Calculated properties

B3LYP gives NaAsS2 (space group No. 14) (remark: it relaxed far from the starting structure) a calculated min. direct gap of 2.39 eV. In experiments on NaAsS2 (P21/c), the band gap is 2.23 eV. hybrid DFT (HSE06) gives Mn2ZnF6 (space group No. 136) a calculated min. direct gap of 4.83 eV.